Calculated properties

With hybrid DFT (HSE06), we obtain for trigonal SrIr₂O₆ (P3̄1m, No. 162) a net spin moment of 0.00 μB/atom. With DFT (r2SCAN), we obtain for orthorhombic MnPd₃Au₂ (Cmmm, No. 65) a volume magnetization μ0M of 0.60 T and a spin polarization P at the Fermi energy of -10 %. With AK13, we obtain for hexagonal beryllium nitride a theoretical lowest direct bandgap of 5.905 eV. In experiments on Be3N2 (Ia-3), the band gap is 3.8 eV (film, ellipsometry). With DFT (r2SCAN), we obtain for weberite-type Y₃TaO₇ (C222₁, No. 20) a band-gap shift per unit pressure of -0.4 meV/GPa, a theoretical slope of Eg versus the natural logarithm of volume of 0.06 eV and an inverse volume compressibility of 141 GPa. Calculations on trigonal ZrTaSeTe₃ (P3m1, No. 156) (-0.5% biaxial strain in the (0001) plane) with r2SCAN+D3(BJ) yield a N(E) within ~0.2 eV of EF of 0.480 states/eV per atom, a strain energy of 0.470 meV atom⁻¹ and a ⟨σ∥⟩ (tension positive) of -0.585 GPa. Calculations on triclinic Sc₂BiSb₅S₁₂ (P1, No. 1) with DFT (r2SCAN) yield a ΔHf of -0.75 eV per atom. With GAM, we obtain for Pb on the Ag site (12-fold site) in monoclinic YAg₈Al₄ (C2/m, No. 12) (1 in 16) a N(E) within ~0.4 eV of EF of 0.308 states/eV per atom. Calculations on trigonal HfTaSe₄ (P3̄m1, No. 164) with DFT (LDA) (remark: doubtful: it includes the strain energy of another functional's geometry) yield a ΔHf of -1.03 eV per atom. With DFT (r2SCAN), we obtain for orthorhombic Zr₄SnC₂ (Cmcm, No. 63) a real relative permittivity (n² − k²) at 633 nm of 7.2 and an absorptive part ε2 of the complex permittivity for 633 nm light of 14. Calculations on orthorhombic Ga₅P₃Se₃ (Pmm2, No. 25) (at 600 K) with DFT (r2SCAN) yield a median phonon group velocity (heat-carrying modes, κ_max direction) of 1.8 km/s and a median lifetime of heat-carrying phonons along the direction of highest thermal conductivity of 15 ps. With r2SCAN+rVV10, we obtain for ZnF₂ (110) on top of CaF₂ (110) an ideal work of separation of 0.72 J/m², a shortest film–substrate distance of 1.92 Å and a dipole-induced potential shift at the interface of 2.08 eV. Calculations on orthorhombic BaCuScTe₃(001) surface (Cmcm, No. 63) (terminated by half a plane of BaCuTe over Te) with r2SCAN+rVV10 yield a directionally averaged tensile surface stress of 0.1 N/m. Calculations on PbMg3Br8 (R-3m) with r2SCAN shifted to the HSE06 gap + SOC yield an absorption threshold for vertical transitions at α = 1 μm⁻¹ of 4.06 eV, a theoretical onset–gap separation (E_onset − E_gap) of 0.45 eV, an absorption threshold for vertical transitions at α = 10 μm⁻¹ of 4.06 eV, a 589 nm absorption coefficient due to k-conserving transitions of 0.00 per μm and a η_max of an ideal 0.5 μm thick solar cell (direct transitions only) of 0.0 %. Calculations on I4/mcm CsN3(110) on P63/mmc MoTe2(0001), fit 2 with r2SCAN+rVV10 yield an ideal work of separation of 0.158 J/m², a shortest film–substrate distance of 3.91 Å and a dipole-induced potential shift at the interface of -0.478 eV. With r2SCAN+rVV10, we obtain for monoclinic AlTeS₃ (P2₁/c, No. 14) (at 300 K) an a-axis phonon thermal conductivity κph of 0.77 W m-1 K-1, a lattice thermal conductivity along [010] of 0.96 W m-1 K-1 and a lattice part of the thermal conductivity along c of 1.6 W m-1 K-1. With DFT-PBEsol, we obtain for Tl2Bi (P-3m1) a G-modulus of 10 GPa and an E of 28 GPa. With hybrid DFT (HSE06), we obtain for H at an interstitial site in monoclinic AgCuO₂ (C2/m, No. 12) a (0/+1) level relative to the valence band maximum of 0.13 eV and a (0/+1) level's depth below the conduction band minimum of 0.76 eV. Calculations on rhombohedral CoNiSi₄ (R3̄m, No. 166) (pair: Co Ni) with a learned potential, in random cells that it relaxed and DFT didn't yield a MLIP ordering energy (MLIP-relaxed cells, no DFT relaxation) of -1 meV atom⁻¹. Calculations on a largely disordered CdRh/a-HfO₂ stack, interfacial oxygen 7 nm⁻² with r2SCAN with HSE06 band edges (remark: a learned potential made the glass; doubtful) yield a Schottky barrier Φp of 2.235 eV. Calculations on monoclinic Tl₃NdPm₂S₆ (C2/m, No. 12) with r2SCAN+rVV10 (remark: 4f levels left out) yield a convex hull distance ΔE_hull of 0.0 meV atom⁻¹, a density of 6.27 g/cm³ and a ΔHf (incl. SOC) of -1.656 eV per atom. Calculations on Cd on the Rb site in tetragonal Rb₃PdH₅ (P4/mbm, No. 127) (site 4h at 0.18 0.68 0.5, in equilibrium with the phases into which the crystal would decompose) with r2SCAN with HSE06 band edges yield a formation energy at the VBM for charge state +1 of -0.26 eV, a formation energy at the VBM for charge state 0 of 2.53 eV and a formation energy at the VBM for charge state -1 of 4.70 eV. Calculations on tetragonal Ca₂Pt₄Al₃Sn (P4̄m2, No. 115) with DFT (r2SCAN) yield a DOS at EF with SOC of 0.49 per eV per atom. Calculations on Sn5S2Se2Te (R3m) with DFT-PBEsol yield a wavenumber of the lowest-lying optical phonon at the Brillouin zone centre (negative if imaginary) of 13.58 cm^-1. Calculations on orthorhombic SrYScTe₄ (Pnma, No. 62) with DFT (r2SCAN) yield a bulk elastic modulus of 45 GPa.